Computed values

Calculations on SrIrGa₄ (Pmma, #51) with r2SCAN meta-GGA yield a plasma frequency ωp of 3.80 eV, a Fermi velocity vF (rms) of 6.33 ×10⁵ m/s, a resistivity–mean free path product (ρλ) of 22.8 ×10⁻¹⁶ Ω m², a minimum plasma energy ħω_p of 3.14 eV, a largest principal plasma frequency of 4.48 eV and an electrical resistivity times electron mean free path (ρ·λ) for transport along the best axis of 17.3 ×10⁻¹⁶ Ω m².
With r2SCAN meta-GGA, we obtain for BaAu₄In₂ (I4/mmm, #139) a plasma frequency ωp of 4.85 eV, a Fermi velocity vF (rms) of 7.72 ×10⁵ m/s, a resistivity–mean free path product (ρλ) of 17.2 ×10⁻¹⁶ Ω m², a minimum plasma energy ħω_p of 4.61 eV, a largest principal plasma frequency of 4.96 eV and an electrical resistivity times electron mean free path (ρ·λ) for transport along the best axis of 15.9 ×10⁻¹⁶ Ω m².
With r2SCAN meta-GGA, we obtain for CrMnB₂ (Amm2, #38) a plasma frequency ωp of 2.20 eV, a Fermi velocity vF (rms) of 2.30 ×10⁵ m/s, a resistivity–mean free path product (ρλ) of 25.4 ×10⁻¹⁶ Ω m², a minimum plasma energy ħω_p of 2.16 eV, a largest principal plasma frequency of 2.23 eV and an electrical resistivity times electron mean free path (ρ·λ) for transport along the best axis of 24.8 ×10⁻¹⁶ Ω m².
Calculations on V₆Mo₅Mn (Immm, #71) with r2SCAN meta-GGA yield a plasma frequency ωp of 5.09 eV, a Fermi velocity vF (rms) of 4.58 ×10⁵ m/s, a resistivity–mean free path product (ρλ) of 9.49 ×10⁻¹⁶ Ω m², a minimum plasma energy ħω_p of 3.84 eV, a largest principal plasma frequency of 6.11 eV and an electrical resistivity times electron mean free path (ρ·λ) for transport along the best axis of 7.14 ×10⁻¹⁶ Ω m².
Calculations on RhPd₃Sn₂ (Pmc2₁, #26) with r2SCAN meta-GGA yield a plasma frequency ωp of 3.16 eV, a Fermi velocity vF (rms) of 4.99 ×10⁵ m/s, a resistivity–mean free path product (ρλ) of 26.2 ×10⁻¹⁶ Ω m², a minimum plasma energy ħω_p of 2.54 eV, a largest principal plasma frequency of 3.96 eV and an electrical resistivity times electron mean free path (ρ·λ) for transport along the best axis of 16.7 ×10⁻¹⁶ Ω m².
Calculations on NiSi (Pmmn, #59) with r2SCAN meta-GGA yield a plasma frequency ωp of 5.04 eV, a Fermi velocity vF (rms) of 6.61 ×10⁵ m/s, a resistivity–mean free path product (ρλ) of 13.6 ×10⁻¹⁶ Ω m², a minimum plasma energy ħω_p of 4.79 eV, a largest principal plasma frequency of 5.40 eV and an electrical resistivity times electron mean free path (ρ·λ) for transport along the best axis of 11.1 ×10⁻¹⁶ Ω m². In the lab, NiSi (Pnma) shows a plasma energy of 3.8 eV (Drude fit to optical constants).
With r2SCAN meta-GGA, we obtain for Ca₂NiZn₃Ge₄ (P4̄m2, #115) a plasma frequency ωp of 4.82 eV, a Fermi velocity vF (rms) of 6.59 ×10⁵ m/s, a resistivity–mean free path product (ρλ) of 15.1 ×10⁻¹⁶ Ω m², a minimum plasma energy ħω_p of 3.73 eV, a largest principal plasma frequency of 5.29 eV and an electrical resistivity times electron mean free path (ρ·λ) for transport along the best axis of 13.0 ×10⁻¹⁶ Ω m².
Calculations on DyZnTl (P6₃/mmc, #194) with r2SCAN meta-GGA yield a plasma frequency ωp of 3.55 eV, a Fermi velocity vF (rms) of 4.69 ×10⁵ m/s, a resistivity–mean free path product (ρλ) of 22.1 ×10⁻¹⁶ Ω m², a minimum plasma energy ħω_p of 2.45 eV, a largest principal plasma frequency of 3.98 eV and an electrical resistivity times electron mean free path (ρ·λ) for transport along the best axis of 18.5 ×10⁻¹⁶ Ω m².
Calculations on Ta5Nb6Sb (Immm) with r2SCAN meta-GGA yield a plasma frequency ωp of 4.19 eV, a Fermi velocity vF (rms) of 3.26 ×10⁵ m/s, a resistivity–mean free path product (ρλ) of 9.95 ×10⁻¹⁶ Ω m², a minimum plasma energy ħω_p of 3.37 eV, a largest principal plasma frequency of 5.04 eV and an electrical resistivity times electron mean free path (ρ·λ) for transport along the best axis of 7.24 ×10⁻¹⁶ Ω m².
Calculations on HfCo₆P₄ (P6̄m2, #187) with r2SCAN meta-GGA yield a plasma frequency ωp of 2.23 eV, a Fermi velocity vF (rms) of 2.77 ×10⁵ m/s, a resistivity–mean free path product (ρλ) of 30.2 ×10⁻¹⁶ Ω m², a minimum plasma energy ħω_p of 2.02 eV, a largest principal plasma frequency of 2.62 eV and an electrical resistivity times electron mean free path (ρ·λ) for transport along the best axis of 21.4 ×10⁻¹⁶ Ω m².
Calculations on Sr2AuSi3 (Fmmm) with r2SCAN meta-GGA yield a plasma frequency ωp of 1.72 eV, a Fermi velocity vF (rms) of 4.94 ×10⁵ m/s, a resistivity–mean free path product (ρλ) of 82.4 ×10⁻¹⁶ Ω m², a minimum plasma energy ħω_p of 1.33 eV, a largest principal plasma frequency of 2.04 eV and an electrical resistivity times electron mean free path (ρ·λ) for transport along the best axis of 60.7 ×10⁻¹⁶ Ω m².
Calculations on K₃AgAu₂Cl₉ (P3̄m1, #164) with r²SCAN+rVV10 yield a plasma frequency ωp of 2.65 eV, a Fermi velocity vF (rms) of 6.95 ×10⁵ m/s, a resistivity–mean free path product (ρλ) of 50.8 ×10⁻¹⁶ Ω m², a minimum plasma energy ħω_p of 2.22 eV, a largest principal plasma frequency of 2.84 eV and an electrical resistivity times electron mean free path (ρ·λ) for transport along the best axis of 45.3 ×10⁻¹⁶ Ω m².